Formula  Space group  System  experiment  Theory  Result
ZnIr2Mg2  P4/mbm  -  -  r2SCAN  E_above_hull 56 meV atom⁻¹; cohesive energy per atom 4.16 eV/atom; electronic DOS g(E_F) 0.50 per eV per atom; band-structure Sommerfeld coefficient γ_band 5.90 mJ/(mol K²); mass density 10.01 g cm⁻³; SOC-corrected formation energy -0.316 eV/atom
Ni3V3Nb6C2  Imm2  -  -  r2SCAN  E_above_hull 0.0 meV atom⁻¹; cohesive energy per atom 6.22 eV/atom; electronic DOS g(E_F) 0.60 per eV per atom; band-structure Sommerfeld coefficient γ_band 19.9 mJ/(mol K²); mass density 7.91 g cm⁻³
Hg4Rh3Ru3Cr2  Pmmm  -  -  PBEsol+DMFT  Sommerfeld coefficient 60.55 mJ/(mol K²)
crystalline Ni5Al3  -  -  -  r2SCAN  relative formation volume ΔV_f/V_elements -9.59 %; enthalpy of formation from the elements -432.0 kJ/mol; E(compound) − E(competing phases) -6.80 kJ/mol; Young's modulus 223 GPa; K 188 GPa; modulus of rigidity 86 GPa
CuTi6Te2  P-62m  -  -  r2SCAN  E_above_hull 27 meV atom⁻¹; cohesive energy per atom 4.47 eV/atom; electronic DOS g(E_F) 0.52 per eV per atom; band-structure Sommerfeld coefficient γ_band 10.98 mJ/(mol K²); mass density 6.35 g cm⁻³; SOC-corrected formation energy -0.401 eV/atom
dinickel silicide (Ni2Si)  P-62m  -  -  PBEsol+DMFT  Sommerfeld coefficient 2.553 mJ/(mol K²)
W2VS4Te2  P3m1  -  -  PBEsol+DMFT  Sommerfeld coefficient 35.253 mJ/(mol K²)
MoV2O6  P42/mnm  -  -  PBEsol+DMFT  Sommerfeld coefficient 28.071 mJ/(mol K²)
Cu2La  P6/mmm  -  -  r2SCAN  E_above_hull 0.0 meV atom⁻¹; cohesive energy per atom 4.10 eV/atom; electronic DOS g(E_F) 0.58 per eV per atom; band-structure Sommerfeld coefficient γ_band 4.08 mJ/(mol K²); mass density 7.13 g cm⁻³
columbite-type nickel niobate (NiNb2O6)  -  -  -  r2SCAN+U  vibrational entropy S_vib at T = 50 K 6.3 J/(mol K); vibrational entropy S_vib at T = 100 K 31.5 J/(mol K); vibrational entropy S_vib at T = 200 K 98.1 J/(mol K); vibrational entropy S_vib at T = 298 K 158.4 J/(mol K); vibrational entropy S_vib at T = 600 K 290.7 J/(mol K); vibrational entropy S_vib at T = 1000 K 399.6 J/(mol K)
Yb2GeSe4  P21/m  -  -  r2SCAN+rVV10  E_above_hull 135 meV atom⁻¹; cohesive energy per atom 4.10 eV/atom; electronic DOS g(E_F) 0.76 per eV per atom; band-structure Sommerfeld coefficient γ_band 12.53 mJ/(mol K²); mass density 7.03 g cm⁻³; SOC-corrected formation energy -1.326 eV/atom
Ti5Te6  C2/m  double counting: fixed, bands: r2scan, kelvin: 600  -  r2SCAN+DMFT at 600 K with a fixed double counting  relative DMFT spectral weight of the magnetic ions at the poorer gap edge (taken as 0 for no gap or a gap set by a wide band) 0.00 %; electronic heat capacity coefficient by DMFT 60 mJ/(mol K²)
SnGa4Pd3Sr2  P-4m2  -  -  r2SCAN  E_above_hull 45 meV atom⁻¹; cohesive energy per atom 3.72 eV/atom; electronic DOS g(E_F) 0.49 per eV per atom; band-structure Sommerfeld coefficient γ_band 11.5 mJ/(mol K²); mass density 7.11 g cm⁻³; SOC-corrected formation energy -0.669 eV/atom
D022-Al3Mg  -  -  -  r2SCAN  E_above_hull 28 meV atom⁻¹; cohesive energy per atom 3.10 eV/atom; electronic DOS g(E_F) 0.36 per eV per atom; band-structure Sommerfeld coefficient γ_band 3.40 mJ/(mol K²); mass density 2.52 g cm⁻³
Co2LaBP  I4mm  -  -  r2SCAN  E_above_hull 131 meV atom⁻¹; cohesive energy per atom 5.30 eV/atom; electronic DOS g(E_F) 0.70 per eV per atom; band-structure Sommerfeld coefficient γ_band 8.25 mJ/(mol K²); mass density 6.85 g cm⁻³
PdPtLu2  Fm-3m  -  -  PBEsol  lowest zone-centre optic mode frequency (negative when imaginary) 71.66 cm⁻¹; average linear CTE at 300 K 11.64 ppm/K; Gruneisen gamma at 300 K 2.048; isobaric heat capacity at 300 K 101.76 J/(mol K); entropy at 298.15 K 192.56 J/(mol K)
V4O9  Pnma  -  density 3.77 g/cm³ (orthorhombic, X-ray density)  r2SCAN+U  E_above_hull 9 meV atom⁻¹; electronic DOS g(E_F) 0.10 per eV per atom; band-structure Sommerfeld coefficient γ_band 3.0 mJ/(mol K²); mass density 3.82 g cm⁻³
AuCa2Sb  Fm-3m  -  -  PBEsol  lowest zone-centre optic mode frequency (negative when imaginary) 39.12 cm⁻¹; average linear CTE at 300 K 20.73 ppm/K; Gruneisen gamma at 300 K 1.961; isobaric heat capacity at 300 K 100.40 J/(mol K); entropy at 298.15 K 184.64 J/(mol K)
GaPtZrMg  F-43m  -  -  r2SCAN  E_above_hull 117 meV atom⁻¹; cohesive energy per atom 4.73 eV/atom; electronic DOS g(E_F) 0.37 per eV per atom; band-structure Sommerfeld coefficient γ_band 3.48 mJ/(mol K²); mass density 8.98 g cm⁻³; SOC-corrected formation energy -0.739 eV/atom
La4BCl4  C2/m  -  -  r2SCAN+rVV10  E_above_hull 8 meV atom⁻¹; cohesive energy per atom 5.00 eV/atom; electronic DOS g(E_F) 0.43 per eV per atom; band-structure Sommerfeld coefficient γ_band 9.00 mJ/(mol K²); mass density 4.87 g cm⁻³
InNiPtMg  F-43m  P = 4 GPa  -  PBEsol+DMFT  Sommerfeld coefficient 5.576 mJ/(mol K²)
CuAl with Ga substituted for 2 of the 10 Al atoms  -  -  -  r2SCAN  relative formation volume ΔV_f/V_elements -2.08 %; enthalpy of formation from the elements -0.211 eV/atom; E(compound) − E(competing phases) 0.0013 eV/atom
InIrY4  F-43m  -  -  r2SCAN  vibrational entropy S_vib at T = 50 K 37.8 J/(mol K); vibrational entropy S_vib at T = 100 K 104.4 J/(mol K); vibrational entropy S_vib at T = 200 K 195.6 J/(mol K); vibrational entropy S_vib at T = 298 K 253.2 J/(mol K); vibrational entropy S_vib at T = 600 K 356.4 J/(mol K); vibrational entropy S_vib at T = 1000 K 432.6 J/(mol K)
Co3ZrTi2  P4/mmm  -  -  PBEsol+DMFT  Sommerfeld coefficient 15.090 mJ/(mol K²)
CrNbP  P-62m  -  -  PBEsol+DMFT  Sommerfeld coefficient 12.168 mJ/(mol K²)
NiNb2Se2S4  C2/m  -  -  r2SCAN+rVV10  E_above_hull 35 meV atom⁻¹; cohesive energy per atom 4.93 eV/atom; electronic DOS g(E_F) 0.15 per eV per atom; band-structure Sommerfeld coefficient γ_band 3.24 mJ/(mol K²); mass density 4.94 g cm⁻³
V4Se3S5  Cm  -  -  PBEsol+DMFT  Sommerfeld coefficient 38.76 mJ/(mol K²)
Co4DyB  P6/mmm  -  -  r2SCAN  E_above_hull 47 meV atom⁻¹; electronic DOS g(E_F) 0.56 per eV per atom; band-structure Sommerfeld coefficient γ_band 7.92 mJ/(mol K²); mass density 9.27 g cm⁻³; net magnetic moment excluding 4f moments 4.46 μB per formula unit
Zn5GaAl6  P2/m  -  -  r2SCAN  E_above_hull 55 meV atom⁻¹; cohesive energy per atom 2.59 eV/atom; electronic DOS g(E_F) 0.30 per eV per atom; band-structure Sommerfeld coefficient γ_band 8.5 mJ/(mol K²); mass density 4.99 g cm⁻³
CeNiGa6  P4/mmm  -  -  r2SCAN  E_above_hull 0.0 meV atom⁻¹; cohesive energy per atom 3.70 eV/atom; electronic DOS g(E_F) 0.38 per eV per atom; band-structure Sommerfeld coefficient γ_band 7.28 mJ/(mol K²); mass density 7.24 g cm⁻³
WNbTaHfSi2  Cm  -  -  PBEsol+DMFT  Sommerfeld coefficient 7.116 mJ/(mol K²)
CsClO4  P63  -  CsClO4 (Pnma): standard entropy 175.1 J/(mol K) (298.15 K, evaluated compilation)  a learned potential, harmonic, on a structure that the potential relaxed and DFT didn't  edge ratio ν_high/ν_low of the lowest-lying vibrational band gap predicted by an ML potential (1 for a gapless spectrum) 3.65; MLIP zero-point energy E_ZPE 80.8 meV atom⁻¹; vibrational entropy at 298 K by a learned potential 180.0 J/(mol K)